Calculated properties

AgCuAl (#107) by PET-OMAD-S (machine-learned potential) → average volume per atom 14.1 Å³ per atom
HfZrB4 (P6/mmm), 2 + 2 superlattice by TM → average volume per atom 9.9 Å³ per atom
HfPdNiAl (#216) by DFT-LDA → average volume per atom 14.5 Å³ per atom
LaSc₂LuO₆ (#156) by DFT-LDA → average volume per atom 12.2 Å³ per atom
BaAl₂ZrO₆ (#164) by TM → average volume per atom 12.8 Å³ per atom
Zr₂Nb₄Ga₃C₃ (#15) by r²SCAN → average volume per atom 15.1 Å³ per atom
Sr₉In₃N₂ (#164) by r²SCAN → average volume per atom 32.9 Å³ per atom
CrCo₂Ge (#123), at p = 4 GPa by r²SCAN → average volume per atom 11.4 Å³ per atom
Sc₂N (#186) by r²SCAN → average volume per atom 16.1 Å³ per atom
CdSnAsP (#40), C2-ordered, unlike-pair fraction 58% by PET-OMat-S (machine-learned potential) → average volume per atom 27.8 Å³ per atom
PrNi (Cmcm) by r²SCAN → average volume per atom 22.3 Å³ per atom; vs experiment: volume = 22.06 Å³/atom (diffraction)
Cs(O₂)₂Cl (#139) by r²SCAN → average volume per atom 25.5 Å³ per atom; vs experiment: Cs(O2)2Cl (F-43m): volume = 21.01 Å³/atom (diffraction)